{"formula": "rutile SnO2", "case": "H_{i}-N_{O} complex", "xc": "HSE06", "remark": "N_O–H_i(+5) may not be converged; the host may rearrange around N_O–H_i(+5)", "charge-state transition level (+5/+2) referenced to the VBM [eV]": 0.49, "charge-state transition level (+5/+2) under the CBM [eV]": 2.35}
{"formula": "tetragonal Ti3NbFe4", "sg": "P4/mmm", "xc": "r²SCAN", "absorptive part of the interband relative permittivity at 0.5 eV": 53, "absorptive part of the interband relative permittivity at 0.75 eV": 33, "absorptive part of the interband relative permittivity at 1 eV": 26, "absorptive part of the interband relative permittivity at 1.25 eV": 24, "absorptive part of the interband relative permittivity at 1.5 eV": 22, "absorptive part of the interband relative permittivity at 2 eV": 20}
{"formula": "half-Heusler TiIrSb", "experimental value": "optical gap = 2.4 eV (diffuse reflectance)", "xc": "HSE06", "theoretical band gap [eV]": 1.73}
{"formula": "Y2MgSe4 spinel", "xc": "r2SCAN+rVV10", "average QTAIM atomic volume of Y [Å^3]": 15.0, "average QTAIM atomic volume of Mg [Å^3]": 7.2, "average QTAIM atomic volume of Se [Å^3]": 39.3}